First-principles data

When the (100) surface of Zn2Ge3O8 (space group C2/m) (4.8 Å film) is calculated with HSE06, the calculated smallest direct gap is 4.653 eV.
When Ag<sub>2</sub>MnGeS<sub>4</sub> (space group I-42m) is calculated with r2SCAN shifted to the HSE06 gap, the refractive index at 589 nm (across c) is 2.74 and the refractive index at 589 nm (along c) is 2.84.
When Hg<sub>2</sub>GeSiAs<sub>4</sub> (space group I-4) is calculated with PBEsol, the formation energy is 0.01 eV/atom.
We ran HSE06 + spin-orbit coupling on holes in the valence band of AsS<sub>2</sub> (space group P-1) and found that its Seebeck coefficient at 900 K (doping 1e+18 per cm³) is 752 μV/K, its Seebeck coefficient at 900 K (doping 1e+19 per cm³) is 553 μV/K, its Seebeck coefficient at 900 K (doping 1e+20 per cm³) is 356 μV/K and its Seebeck coefficient at 900 K (doping 1e+21 per cm³) is 165 μV/K.
When TaMnPtRh (space group I-4m2) is calculated with PET-OMat-S (machine-learned potential), the volume is 15.0 Å³/atom.
When InNbO<sub>4</sub> (space group Cmcm) is calculated with r2SCAN, the electrons per atom (filled shells, O 2p) is 4.8 and the band centre from the valence band top (filled shells, O 2p) is -1.92 eV.
When TaFe<sub>2</sub>Pd (space group P4/mmm) is calculated with r2SCAN, the absorption of a small sphere in water (400 to 700 nm) is 8.0 μm²/μm³ and the absorption of a small sphere in water (700 to 1350 nm) is 3.7 μm²/μm³.
We ran r2SCAN+rVV10 on Tl<sub>2</sub>S<sub>5</sub> (space group P2<sub>1</sub>2<sub>1</sub>2<sub>1</sub>) and found that its largest acousto-optic figure of merit for longitudinal sound is 423.92 10⁻¹⁵ s³/kg, its largest Brillouin figure n⁷p²/ρv is 3358 10⁻⁹ m² s/kg, its change of the mean refractive index with pressure is 104.97 10⁻³ per GPa and its largest stress-optic coefficient is 67.4 per TPa.
When electrons in KAs4O6Br (space group P6/mmm) is calculated with HSE06 + spin-orbit coupling, the highest power factor over relaxation time (with a coefficient of at least 100 microvolt per K, 300 K) is 18 ×10¹⁰ W/(m K² s).
When Tl2WBr6 (space group Fm-3m) (-3% biaxial strain in the (111) plane, other dimensions held) is calculated with r2SCAN+SOC, the calculated band gap is 0.00 eV.
When K<sub>2</sub>IrC<sub>2</sub> (space group P-3m1) is calculated with r2SCAN, the volume is 24.4 Å³/atom.
When a (0 0 1)-oriented stannite Cu<sub>2</sub>CdGeSe<sub>4</sub> surface is calculated with r2SCAN (remark: may be polar), the surface energy is 0.92 J/m2.
We ran WC on the (10-11) surface of Cu (space group R-3m) (10.8 Å film) and found that its calculated band gap is 0.00 eV. As measured, bulk Cu (Fm-3m) has a band gap of 0 eV (a metal, no gap).
When Ta2Mo3N5 (space group P-6m2) is calculated with PET-OMat-S (machine-learned potential), the elastic constant C44 is 144.3 GPa, the Poisson's ratio (Hill average) is 0.290, the longitudinal speed of sound in a polycrystal is 7.135 km/s, the transverse speed of sound in a polycrystal is 3.879 km/s and the elastic Debye temperature is 588.6 K.
When Mn<sub>4</sub>SiO<sub>4</sub>(TeO<sub>3</sub>)Cl<sub>2</sub> (space group P2<sub>1</sub>/m) is calculated with r2SCAN+U+rVV10, the electron mass (along a) is 2.4 m_e, the electron mass (along b) is 13 m_e and the electron mass (normal to the ab plane) is 36 m_e.
We ran r2SCAN+rVV10 on C<sub>14</sub>H<sub>24</sub>Cu<sub>2</sub>O<sub>18</sub> (space group P-1) and found that its electron effective mass is 18.00 m_e.